composition	conventional cell volume (lab-measured) [Å³]
YbGa8Cu4 (I4/mmm, Z = 6, 50 K, diffraction)	1135
CoH2CO3 (R-3, hexagonal axes, 126 atoms per cell, 295 K, diffraction)	1382
Lu2Zn17 (R-3m, hexagonal axes, 57 atoms per cell, diffraction)	903.3
HoRh2Ge2 (CeAl2Ga2 type, I4/mmm, Z = 2)	171.5
NdBO3 (P-1, Z = 4, 293 K, diffraction)	242
KAuI4 (P21/c, 24 atoms per cell, diffraction)	933.4
CuH12C5SIN2 (P-1, Z = 2, 293 K, diffraction)	511.7
ScAg2 (MoSi2 type, I4/mmm, Z = 2)	111.4
Bi2SeO5 (Aem2, 64 atoms per cell, 293 K, diffraction)	1018
Sm (R-3m, hexagonal axes, 9 atoms per cell, diffraction)	298
EuPt4Ge12 (filled skutterudite, Im-3, 34 atoms per cell)	644.1
Na3FeSe3 (P21/c, Z = 4, diffraction)	699.5
PH7C3O5 (P21/c, 64 atoms per cell, 296 K, diffraction)	612.1
Ce4Ga5Br2 (Cmmm, 44 atoms per cell, diffraction)	1123
AlTlO2 (R-3m, hexagonal axes, Z = 6, diffraction)	357.6
H4CN2O (P-421m, 16 atoms per cell, 60 K, diffraction)	145.4
ZnPH5CNClO3 (P21/c, 52 atoms per cell, diffraction)	576.9
Fe3B7O13Cl (trigonal boracite, R3c, hexagonal axes, 144 atoms per cell, 298 K, X-ray diffraction)	1356
PuP (NaCl type, Fm-3m, 8 atoms per cell)	179.8
Pb8Y6F32O (R-3, hexagonal axes, 141 atoms per cell)	2021
CoSe (NiAs type, P63/mmc, 4 atoms per cell)	60.47
Ca(OH)2 (brucite type, P-3m1, 5 atoms per cell, 299 K)	54.87
BaSr2In2O6 (I4/mmm, 22 atoms per cell, diffraction structure refinement)	354.1
Al5Co2 (P63/mmc, Z = 4)	387.6
TiPH9C2N2O5 (P21/c, 80 atoms per cell, 293 K, diffraction)	662.7
Sr5Cr3ClO12 (P63, Z = 2, diffraction)	650.6
ErInAg2 (Fm-3m, 16 atoms per cell, diffraction)	325.9
ZnSiAs2 (I-42d, 16 atoms per cell, experimental value quoted from earlier work)	342.1
Li2HfTeO6 (R-3, hexagonal axes, Z = 3, single crystal, single-crystal XRD)	316.3
CaMg2 (P63/mmc, Z = 4)	346.4
Ca5(PO4)3Br (apatite, P63/m, Z = 2, single crystal, X-ray diffraction)	556.1
C7H6Cl4N2O2 (Cc, Z = 4, 295 K, diffraction)	1116